tetragonal ThMn₂Ge₂ in I4/mmm
functional: the RPA on the volume (on r²SCAN's orbitals)
RPA atomic volume: 18.57 Å3/atom

alpha-NaMnO₂ in C2/m
functional: the RPA on the volume (on r²SCAN's orbitals)
RPA atomic volume: 10.75 Å3/atom
experimental value: volume 10.70 Å³/atom (diffraction)

orthorhombic CaAg in Cmcm
functional: the RPA on the volume (on r²SCAN's orbitals)
RPA atomic volume: 26.50 Å3/atom
experimental value: volume 27.22 Å³/atom (diffraction)